According to EAM (force field), CsCl-type AuMg ([001] axis strained uniaxially by -0.8%) has an atomic volume of 19.1 Å³ per atom. In the lab, unstrained AuMg (Pm-3m) shows a volume of 17.31 Å³/atom (diffraction).
According to optB88-vdW, orthorhombic ClI2Sb [#71] has an atomic volume of 37.8 Å³ per atom.
According to r2SCAN+rVV10, PaHfTe4 [P2/m] has an atomic volume of 33.7 Å³ per atom.
According to r2SCAN meta-GGA, AcIrH3 [Pm-3m] has an atomic volume of 11.9 Å³ per atom.
According to r2SCAN meta-GGA, lanthanum tantalum oxynitride perovskite [#74] has an atomic volume of 13.2 Å³ per atom.
At the DFT (PBE) level, RbBi2F7 [Cmm2] shows an atomic volume of 19.5 Å³ per atom.
At the r2SCAN+rVV10 level, K2Mo4O13 [P-1] shows an atomic volume of 14.4 Å³ per atom. In experiments on it, the volume is 14.75 Å³/atom (diffraction).
At the optB86b-vdW level, La2IrAs [Fm-3m] shows an atomic volume of 24.2 Å³ per atom.
According to r2SCAN+D4, monoclinic I5Lu7Te8 [#8] has an atomic volume of 36.1 Å³ per atom.
According to PET-OMAD-S (machine-learned potential), wurtzite MgTe [P63mc] has an atomic volume of 33.3 Å³ per atom. When MgTe (P63mc) is measured, the volume is 33.00 Å³/atom (diffraction).
At the DFT-LDA level, cubic zirconium monocarbide shows an atomic volume of 12.4 Å³ per atom. Experimentally, it has a volume of 12.98 Å³/atom (298 K, diffraction).
At the r2SCAN meta-GGA level, Zr2TiBi3 [P63/mmc] shows an atomic volume of 26.1 Å³ per atom.
At the r2SCAN meta-GGA level, rhombohedral B8MgO6 [#166] shows an atomic volume of 9.1 Å³ per atom.
At the DFT (PBEsol) level, K2NaInF6 [Fm-3m] shows an atomic volume of 15.8 Å³ per atom.
According to r2SCAN meta-GGA, rhombohedral NY2 [#166] has an atomic volume of 21.2 Å³ per atom.
According to DFT (PBEsol), L12 LuPt3 [#221] has an atomic volume of 16.3 Å³ per atom. Measurements on LuPt3 (Pm-3m) find a volume of 16.33 Å³/atom (diffraction).
At the r2SCAN meta-GGA level, trigonal C2CsPdRb [#156] shows an atomic volume of 28.1 Å³ per atom.
According to r2SCAN meta-GGA, orthorhombic dimagnesium silicate (Mg2SiO4) [#74] has an atomic volume of 9.6 Å³ per atom. In experiments on Mg2SiO4 (Pnma), the volume is 10.34 Å³/atom (diffraction).
At the DFT (PBE) level, D022 vanadium trialuminide shows an atomic volume of 14.8 Å³ per atom.
At the RPBE level, cubic HfPtSi [#216] shows an atomic volume of 19.3 Å³ per atom. As measured, HfPtSi (Pnma) has a volume of 15.91 Å³/atom (diffraction).
According to DFT (PBE), antifluorite lithia has an atomic volume of 8.3 Å³ per atom. In experiments on it, the volume is 8.18 Å³/atom (diffraction).
According to DFT (PBEsol), B11 TiAg [P4/nmm] (+3% biaxial strain in the (001) plane) has an atomic volume of 17.0 Å³ per atom. Experiment gives unstrained TiAg (P4/mmm) a volume of 17.17 Å³/atom (diffraction).
According to r2SCAN+rVV10, AgNbCl6 [P312] has an atomic volume of 24.0 Å³ per atom.
According to DFT (PBE), trigonal B2LuO6Sc [#163] has an atomic volume of 10.9 Å³ per atom.